Calculated properties

Ir2ZrSSe5 [Cm] (at 3 GPa) was studied in HSE (remark: doubtful: the average over energy may be far from the value at the Fermi level itself, and can even change the other way), where its near-Fermi-level density of states (DOS, window half-width ≈ 0.2 eV) equals 0.387 states/eV per atom.
Within r²SCAN + spin-orbit coupling, C14H11CsO4 [C2/c] is found to have a spin splitting ΔE_VB of 0.00 meV, a spin-splitting parameter α of the valence band of 0.00 eV Å, a spin splitting of the conduction band of 0.00 meV and a spin-splitting parameter α of the conduction band of 0.00 eV Å.
Within r²SCAN, podlesnoite (BaCa2C2O6F2) (at 300 K) is found to have a lattice contribution to the thermal conductivity of 2.0 W m-1 K-1, a phonon thermal conductivity of the isotopically pure crystal of 2.0 W m-1 K-1, a lattice contribution to the thermal conductivity with 100 nm grains of 1.7 W m-1 K-1, a lattice thermal diffusivity of 0.91 mm²/s, a constant-volume volumetric heat capacity ρc_v of 2.20 MJ/(m³ K) and an anharmonic phonon line width in % of frequency (heat-capacity-weighted average) of 3.2.
Within r²SCAN+rVV10, As substituting for Sb in Al2PSb [I-42d] (1 in 16) is found to have a substitutional energy of -0.70 eV.
InAlGa4N6 [Cmmm] (-1.6% uniaxial strain along [001]) was studied in GGA-PBEsol (remark: without LO-TO splitting), where its highest-frequency Γ mode without LO–TO splitting equals 725 cm^-1.
Mobile holes (h⁺) in cubic ZrBaO3 [Pm-3m] was studied in HSE06 + spin-orbit coupling, where its absolute Seebeck coefficient S(T = 300 K) at doping level N = 1e+18 cm⁻³ equals 736 uV/K, its absolute Seebeck coefficient S(T = 300 K) at doping level N = 1e+19 cm⁻³ equals 538 uV/K, its absolute Seebeck coefficient S(T = 300 K) at doping level N = 1e+20 cm⁻³ equals 341 uV/K and its absolute Seebeck coefficient S(T = 300 K) at doping level N = 1e+21 cm⁻³ equals 156 uV/K.
RuLa6Se5 [C2/m] was studied in r²SCAN+rVV10, where its magnetization equals 0.045 T and its degree of spin polarisation at the Fermi energy equals -12 %.
IrCo7 [Fm-3m] was studied in r²SCAN, where its crystal elongation from the Wulff construction equals 1, its flatness of the crystal's equilibrium form equals 1, its fractional area of the dominant set of symmetry-equivalent faces on the Wulff polyhedron equals 52 %, its surface energy weighted by Wulff facet area fractions equals 2.399 J m-2, its E_form (5 nm NP) equals 0.230 eV per atom and its sphericity of the Wulff shape equals 0.95.
Within GGA-PBEsol, Pt2NbGe2 [I4/mmm] is found to have a computed E_g of 0.00 eV.
Within HSE, TaYO4 (010) [P21/c] (terminated by O over O and YTa, from the bulk band edges) is found to have a surface IP of 8.33 eV.
Within HSE, Ni4NbWAl6 [C2/m] is found to have a formation energy per atom of -0.40 eV per atom.
InCd2CuS4 [I-42m] was studied in r²SCAN, where its root mean square atomic displacement (S, ∥ c, 298 K) equals 0.106 Å and its √⟨u_⊥c²⟩ of S at 298 K equals 0.107 Å.
Within r²SCAN, Sc7AsS5 [Cmcm] is found to have an elastic shear modulus of 56.1 GPa, a modulus of elasticity in tension of 142 GPa, a Poisson's ratio of 0.27, a mass density of 3.81 g cm⁻³, a K of 102 GPa and a universal anisotropy index A^U of 0.29.
Within r²SCAN with HSE06 band edges, a hafnium interstitial (Hf_i) in ZrHf7O16 [P1] is found to have a ZPL for capture of a valence-band hole (initial charge state +3) of 3.91 eV, a relaxation energy for hole capture in charge state +3 of 1.18 eV, a mean phonon energy ħω for hole capture at q = +3 of 62 meV, a lower bound on the Huang–Rhys factor S for hole capture in charge state +3 of 19.0, a classical energy barrier for hole capture by multiphonon emission at charge +3 of 1.58 eV and a luminescence peak if a centre of charge +3 captures a hole radiatively of 2.73 eV.
Within r²SCAN, BaSb2O6 [C2/m] is found to have an average ε_∞ of 3.397 and a static refractive index n(0) averaged over directions of 1.843.
Within r²SCAN, Ga2Pt3Sc [P63/mmc] is found to have an ω_p of 4.57 eV, a root mean square (RMS) electron velocity on the Fermi surface of 6.61 ×10⁵ m/s, a product of resistivity and mean free path of 17.4 ×10⁻¹⁶ Ω m², a plasma frequency along the direction where it is lowest of 3.28 eV, a largest intraband plasma frequency of 5.09 eV and a product of resistivity and electron mean free path along the most favourable axis of 14.6 ×10⁻¹⁶ Ω m².
Within r²SCAN, Ti2RhSr3O9 [P-3m1] is found to have a Curie temperature (Tc) of 192 K, a magnetic transition temperature (MFA) of 310 K, a Curie–Weiss temperature of 310 K and a spin wave (SW) bandwidth W_SW of 269 meV.
CrGaGeO6 [P42nm] was studied in r²SCAN+U, where its per-axis rms displacement of Ga atoms from equilibrium at 0 K equals 0.036 Å, its per-axis rms displacement of Cr atoms from equilibrium at 0 K equals 0.036 Å, its per-axis rms displacement of Ge atoms from equilibrium at 0 K equals 0.034 Å and its per-axis rms displacement of O atoms from equilibrium at 0 K equals 0.051 Å.
CdSc3(BO3)4 [R32] was studied in r²SCAN, where its average volume per atom equals 10.9 A^3/atom.
Within HLE16, BeTe [F-43m] is found to have an average ε_∞ of 6.271, a static refractive index n(0) averaged over directions of 2.504 and a signed birefringence (n_ε − n_ω) of 0.000. Experiment gives it an electronic permittivity of 6.9 and a refractive index of 2.65 (at 589 nm).
NiUSr2O6 [Fm-3m] was studied in CHGNet 0.3.0 (machine-learned potential), where its longitudinal acoustic velocity (polycrystalline average) equals 4.816 km/s, its transverse elastic wave velocity in the polycrystal equals 1.940 km/s and its θ_D from elastic constants equals 270.8 K.
U20Si16C3 [P6/mmm] was studied in r²SCAN, where its total m_s (with SOC) equals 29.97 μB per formula unit.
C54 TiSi2 (131) was studied in GGA-PBEsol, where its specific surface energy equals 2.00 J m-2.
Pd11Au2Hg2InSb2 [Cmmm] was studied in r²SCAN, where its net magnetization equals 0.00 Bohr magnetons per atom.